Simulation summary

We ran r2SCAN meta-GGA on HgCu2SiSe4 (space group I-42m) and found that its square root of the per-axis mean-square displacement (MSD) of Cu at 298 K is 0.137 angstrom, its square root of the per-axis mean-square displacement (MSD) of Hg at 298 K is 0.150 angstrom, its square root of the per-axis mean-square displacement (MSD) of Si at 298 K is 0.092 angstrom and its square root of the per-axis mean-square displacement (MSD) of Se at 298 K is 0.103 angstrom. When a film of hexagonal Ru7B3 (0001) on trigonal Ge2Sb2Te5 (0001) is calculated with r²SCAN+rVV10 (remark: this method failed a lab check: work of separation), the work of separation is 2.63 J m⁻². When Mo (space group Im-3m) ((110) plane strained biaxially by +1.6%) is calculated with vdW-DF-cx, the D(E) averaged from about 0.2 eV below to about 0.2 eV above E_F is 0.643 states/eV per atom, the average Fermi velocity is 7.732 10⁵ m/s, the unscreened plasma energy averaged over polarisation directions is 8.620 eV, the ρ_0λ averaged over transport directions is 5.998 10⁻¹⁶ Ω m², the strain-induced change in total energy is 11.03 meV atom⁻¹ and the mean in-plane stress (negative in compression) is 6.955 GPa. When Mo (Im-3m) is measured, the product of resistivity and mean free path is 6.2 10⁻¹⁶ Ω m² (film, 295 K, by Fuchs' model, Fuchs-Sondheimer fit of resistivity against thickness). When unstrained Mo (Im-3m) is measured, the plasma energy is 7.2 eV (295 K, Drude fit). When NbCaF6 (space group C2) is calculated with r2SCAN meta-GGA, the mean Bader charge on calcium atoms is 1.72 e, the mean Bader charge on niobium atoms is 2.75 e and the mean Bader charge on fluorine atoms is -0.74 e.